Computed values

## BaY2N2 (No. 139)
SCAN results
remark: doubtful: it includes the strain energy of another functional's geometry
enthalpy of formation: -1.28 eV atom⁻¹

## ordered CdGeAs0.5P1.5 (No. 5)
r2SCAN results
temperature coefficient of the valence band edge at 300 K (fixed lattice): 0.06 meV/K
zero-point renormalization of the valence band maximum at fixed lattice parameters: 15 meV
electron–phonon renormalisation of the valence band maximum at 300 K with fixed lattice parameters: 25 meV

## Cs2RbCd2Cl7 (No. 139)
r2SCAN+rVV10 results
energy above hull (E_hull): 10 meV/atom
crystal binding energy relative to isolated atoms: 3.11 eV atom⁻¹
mass density: 3.73 g/cc

## Ti3VIr2 (No. 47)
r2SCAN results
cell volume per atom: 14.9 Å³ per atom

## Tl6SBr4 (No. 128), Pb substitutional on Tl (Pb_Tl) (site 1 of 2), 1 in 24
r2SCAN+rVV10 results
remark: doubtful
net magnetic moment of the simulation cell (spin only): 0.500 μB
largest atomic spin magnetic moment: 0.038 μB

## Mg2Ge3O8 (No. 12), native Ge interstitial (Ge_i), in the growth that favours it most
r2SCAN with HSE06 band edges results
defect formation energy with E_F halfway between the VBM and CBM: 3.27 eV

## Sc3Ni2Ag (No. 123)
r2SCAN results
volume-normalised absorption cross-section of a small spherical particle in water over 400–700 nm: 22 μm²/μm³
volume-normalised absorption cross-section of a small spherical particle in water over 700–1350 nm: 8.9 μm²/μm³

## Cu4Au3Al4 (I4/mmm)
r2SCAN results
N(E_F) with SOC: 0.21 per eV per atom

## TiMo2TaSi4 (Pmm2), -3% uniaxial strain along [010]
LDA results
calculated electronic band gap: 0.00 eV

## BN, Fe diffusing interstitially, hexagonal, singly positive, unpaired electrons: 3
r2SCAN results
remark: this method missed its lab check
energy barrier for diffusion within the (0 0 1) plane: 0.45 eV

## alpha-Al2O3, C–Mg complex (C_Al–Mg_Al)
HSE06 results
pair binding energy (Fermi level at the valence band maximum, isolated defects minus complex): 0.62 eV
pair binding energy (Fermi level in the middle of the gap, isolated defects minus complex): 0.82 eV
pair binding energy (neutral defects, isolated defects minus complex): 4.88 eV

## AlGaAs2 (112) [zincblende (110)] with a hexagonal GaN (11-20) overlayer
r2SCAN+rVV10 results
work of separation (WoS): 1.31 J/m2
minimum interfacial distance: 1.90 Å
dipole-induced potential shift at the interface: -0.0966 eV

## BaPdAs2 (No. 63), CB electrons
r2SCAN + SOC results
remark: The undoped crystal's own electrons and holes change the coefficient by 10 μV/K or more up to 10²¹ per cm³ at 300 K, up to 10²¹ at 600 K and up to 10²¹ at 900 K, and the second set's often at heavier doping and lower temperature too. Those values, of which some even have their sign reversed, hang on the overlap, and on giving electrons and holes the same relaxation time. r2SCAN can close a real gap
thermopower at 600 K for a doping level of 1e+18 cm⁻³: 1 μV K⁻¹
thermopower at 600 K for a doping level of 1e+19 cm⁻³: 1 μV K⁻¹
thermopower at 600 K for a doping level of 1e+20 cm⁻³: 1 μV K⁻¹

## Li3Ni2OsO6 (No. 12)
r2SCAN+U results
energy separation to the next valence band of the same spin: 0.00 eV

## Pt5GeSb (P4/mmm)
r2SCAN results
antimony 5s occupation number per atom: 1.7
E_F-referenced center of mass of the occupied Sb 5s partial DOS: -10.50 eV
antimony 5p occupation number per atom: 3.1
E_F-referenced center of mass of the occupied Sb 5p partial DOS: -5.84 eV

## Li2TlIO6 (R3)
HSE06 results
calculated electronic band gap: 2.41 eV

## IrRhNi2Al4 (No. 166), (11-20) facet, 8.3 Å film
HSE06 results
remark: doubtful: it includes the strain energy of another functional's geometry
E_surf: 1.60 J/m2

## Mg5SeS4 (I4/mmm), interstitial Se, in the growth that favours it most
r2SCAN with HSE06 band edges results
E_f(q = +2, E_F = E_VBM): 1.79 eV
E_f(q = -1, E_F = E_VBM): 6.91 eV

## ZnH2Cl2 (No. 131)
r2SCAN+rVV10 results
energy above hull (E_hull): 6 meV/atom
crystal binding energy relative to isolated atoms: 2.65 eV atom⁻¹
mass density: 2.54 g/cc

## BaZrHf2O7 (No. 5), on the lattice of BaZrTi2O7
HSE06 results
mean nearest-neighbor separation: 1.981 Å
average of the 4 shortest interatomic distances from the Hf site: 1.927 Å

## CaLaBiTe (No. 160)
HSE06 + SOC results
undoped a-axis Seebeck coefficient at 300 K: -98 μV K⁻¹
undoped a-axis Seebeck coefficient at 600 K: -92 μV K⁻¹
undoped a-axis Seebeck coefficient at 900 K: -87 μV K⁻¹
intrinsic Seebeck coefficient along the c axis at 300 K: -167 μV K⁻¹
intrinsic Seebeck coefficient along the c axis at 600 K: -125 μV K⁻¹
intrinsic Seebeck coefficient along the c axis at 900 K: -108 μV K⁻¹

## Cu3Co9O16 (No. 21)
r2SCAN results
mass density: 6.28 g/cc
energy above the convex hull of competing phases: 2 meV/atom
crystal binding energy relative to isolated atoms: 4.79 eV atom⁻¹
total density of states (TDOS) at E_F: 0.27 per eV per atom

## CaMgN12 (F222)
PBEsol results
remark: doubtful: the cell and its end members may not have kept one structure
ΔE_mix vs. Fddd CaN6 and Fddd MgN6: 23.66 meV/atom

## antifluorite K2PtCl6, O substitutional on Cl (O_Cl)
r2SCAN+rVV10 with HSE06 band edges results
ZPL energy for hole capture by the -1 charge state: 2.84 eV

## BaIn2P2 (No. 10)
r2SCAN+rVV10 results
cell volume per atom: 27.5 Å³ per atom
experimental value: BaIn2P2 (P21/m): volume = 26.92 Å³/atom (90 K, diffraction)

## La21Fe8C12Sb7 (No. 225), double counting: fixed, bands: pbesol, kelvin: 600
PBEsol+DMFT at 600 K with a fixed double counting results
percentage of magnetic-ion-derived states at the poorer edge of the DMFT gap E_g, reported as 0 if E_g is zero or set by a wide band: 0.00 %

## Mg4CuTl (No. 97)
HSE06 results
compression modulus: 47 GPa

## Rb3K2IO6 (No. 12)
r2SCAN results
enthalpy of formation: -1.33 eV atom⁻¹

## TiTaWRh (No. 216)
r2SCAN results
ε_2^inter(0.5 eV): 55
ε_2^inter(0.75 eV): 57
ε_2^inter(1 eV): 52
ε_2^inter(1.25 eV): 63
ε_2^inter(1.5 eV): 41
ε_2^inter(2 eV): 42

## anti-ThCr2Si2-type Ce2BiO2
r2SCAN results
ρ × λ (worst axis): 74.1 ×10⁻¹⁶ Ω m²
spin polarisation of the current: -40 %

## orthorhombic C2Cl6
r2SCAN+rVV10 results
closest C–C contact distance: 1.58 Å
minimum carbon–chlorine bond distance d_min: 1.77 Å

## C8H8Cl2CuNO2 (No. 2)
r2SCAN+rVV10 results
m_e*: 5.70 m0